Computed values

| compound | space group | method | estimated Ce³⁺ 5d–4f photoluminescence (PL) energy [eV] |
|---|---|---|---|
| Sr9Lu3ScGa2O18 | P-3 | an estimate of Ce³⁺'s light (PBEsol ΔSCF and a learned potential's force constants, scaled to measurement) | 1.83 |
| Li2CaMgAl2N4 | Pc, #7 | an estimate of Ce³⁺'s light (r2SCAN+U ΔSCF and a learned potential's force constants, scaled to measurement) | 1.69 |
| Cs2NaYH6 | Fm-3m | an estimate of Ce³⁺'s light (PBEsol ΔSCF and a learned potential's force constants, scaled to measurement) | 2.22 |